In experiments on Y (P63/mmc), the resistivity is 72 μΩ cm (α, hcp, in the basal plane, 298 K), the resistivity is 35.5 μΩ cm (along c, 295 K, handbook value) and the electron–phonon coupling constant is 0.3 (α).
Q: What does r2SCAN give for hcp Y in P6₃/mmc?
A: The resistivity from phonons at 300 K (in the basal plane) is 90.09 μΩ cm, the resistivity from phonons at 300 K (along c) is 36.84 μΩ cm, the electron-phonon coupling constant λ is 0.714 and the electrons' mean free path at 300 K is 1.972 nm.